First-principles data

formula & symmetry & system & functional & remark & result & observed \\
\hline
HfTaC$_2$ & P4/mmm, #123 & - & r2SCAN meta-GGA & - & lowest zone-center optical phonon frequency (negative if imaginary) 160.5 cm-1; basal-plane resistivity due to electron-phonon scattering at 300 K 20.64 micro-ohm cm; phonon-induced electrical resistivity in the c direction at 300 K 14.58 micro-ohm cm; e-ph coupling constant 0.668; electronic MFP λ$_e$ (T = 300 K) 6.000 nm & - \\
Cu3Pt & Fm-3m & - & GGA-PBE & - & cell volume per atom 13 A^3/atom & - \\
BaMgOTe & P6$_3$mc, #186 & - & HSEsol & - & computed band gap 3.6 eV & - \\
Pt$_4$Cd$_4$Si & Cmmm, #65 & - & r2SCAN meta-GGA & - & cell volume per atom 17 A^3/atom & - \\
Ag$_2$NiCoO$_4$ & P2/m, #10 & - & r2SCAN meta-GGA & - & cell volume per atom 11 A^3/atom & - \\
Tl3PdBr5 & Immm & - & r2SCAN+rVV10 & - & cell volume per atom 32 A^3/atom & Tl3PdBr5 (Pbca): volume 31.60 Å³/atom (293 K, diffraction) \\
uranium nitride bromide & P4/nmm, #129 & - & GGA-PBEsol & - & f-electron excitation energy to the unoccupied bands in the Hubbard-I approximation 4.4 eV & - \\
BaMgSbAs & I4/mmm, #139 & - & r2SCAN+rVV10, for the best-conducting or the mean polarisation & - & lowest plasmon energy (best-conducting or mean polarization) 1.92 eV & - \\
InGeF$_6$ & R$\bar{3}$, #148 & - & r2SCAN+rVV10 & - & crystallographic density D$_x$ 4.59 g/cm3; cohesive energy 4.08 eV atom⁻¹ & - \\
caesium hexafluoronickelate(IV) & Fm$\bar{3}$m, #225 & - & GGA-PBE & - & crystallographic density D$_x$ 3.85 g/cm3; decomposition energy ΔE$_d$ (compound minus competing phases) -123 meV/atom; cohesive energy 3.70 eV atom⁻¹ & - \\
Al$_3$Ga$_3$P$_2$As$_4$ & P$\bar{4}$m2, #115 & superlattice with 1/1 periodicity & PBE+D3 & doubtful & average electron effective mass 0.16 m₀ & - \\
yttrium nickel borocarbide & I4/mmm, #139 & - & r2SCAN meta-GGA & - & DOS within ~0.2 eV of E$_F$ 0.483 states/eV per atom; direction-averaged Drude plasma frequency 4.755 eV; bare in-plane plasma frequency ω$_p$,ab 4.924 eV; intraband plasma energy for polarisation parallel to the c axis 4.397 eV; (ρλ)_avg over directions 9.511 10⁻¹⁶ Ω m²; ρ$_{0λ}$ within the basal plane 8.805 10⁻¹⁶ Ω m² & plasma energy 4.25 eV (by reflectance and electron energy loss), plasma energy 4.25 eV (reflectance and EELS) \\
antifluorite lithium sulphide & - & at p = 10 GPa & WC & - & cell volume per atom 13 A^3/atom & Li2S (Fm-3m) at ambient pressure: volume 15.62 Å³/atom (diffraction) \\
TiNbN2 & P-6m2 & - & MACE-MPA-0 (machine-learned potential) & - & elastic stiffness coefficient c$_{44}$ 72.88 GPa; polycrystalline Poisson's ratio ν (Hill average) 0.313; longitudinal sound velocity v$_l$ (polycrystalline) 8.703 km s⁻¹; transverse sound velocity v$_t$ of the polycrystalline aggregate 4.544 km s⁻¹; elastic-constant Debye temperature T$_D$ 694.0 K & - \\
Hf2V2C3 & C2/m & - & r2SCAN meta-GGA & - & heat of formation -0.8 eV atom⁻¹ & - \\
Pb5Bi2S8 & P-3m1 & - & r2SCAN+rVV10 & - & net spin moment 0.0 μ_B/atom & - \\
MnFe$_2$Co$_3$ & Cmmm, #65 & - & r2SCAN meta-GGA & - & crystallographic density D$_x$ 8.26 g/cm3; decomposition energy ΔE$_d$ (compound minus competing phases) -5 meV/atom; cohesive energy 4.68 eV atom⁻¹; DOS at E$_F$ 0.17 per eV per atom & - \\
CsLa2CuSe4 & Cmcm & - & r2SCAN meta-GGA & - & heat of formation -1.8 eV atom⁻¹ & - \\
α-LiSiNO & - & manganese at the lithium position (MnLi), on 1 of 8 sublattice sites & GGA-PBEsol & - & lattice constant a 5.214 Å; lattice parameter b 6.370 Å; c-axis lattice parameter 4.774 Å; mean distance between the dopant and its 3 nearest neighbours 2.092 Å; change in average atomic volume 0.866 % & - \\
tungsten disulphide & P6$_3$/mmc, #194 & (0001) in-plane biaxial strain of -2.4% & r2SCAN+D3(BJ)-ATM & - & strain energy E$_s$ 21.24 meV/atom; average in-plane stress (tensile positive) -8.097 GPa & - \\
Nd$_2$NiGaO$_6$ & P$\bar{1}$, #2 & double counting: following, kelvin: 600 & PBEsol+DMFT at 600 K, paramagnetic & 4f levels left out; 4f moments left out & PM-phase electronic gap within DMFT 0.0 eV; max. long-lived local moment m$_z$ (DMFT, PM phase) 1.0 μB; maximum instantaneous local moment along a single axis (DMFT) 1.36 μB & - \\
WOSCl & C2 & - & r2SCAN+rVV10, at 0 K, by one route & - & P$_{sp}$ 25.5 μC/cm2 & - \\
Ba$_2$BiScO$_6$ & Fm$\bar{3}$m, #225 & - & GGA-PBE & - & cell volume per atom 15 A^3/atom & - \\
barium magnesium carbonate & R$\bar{3}$, #148 & - & r2SCAN meta-GGA & - & crystallographic density D$_x$ 3.84 g/cm3; cohesive energy 5.93 eV atom⁻¹ & BaMg(CO3)2 (norsethite): density 3.84 g/cm³ (calculated from X-ray cell) \\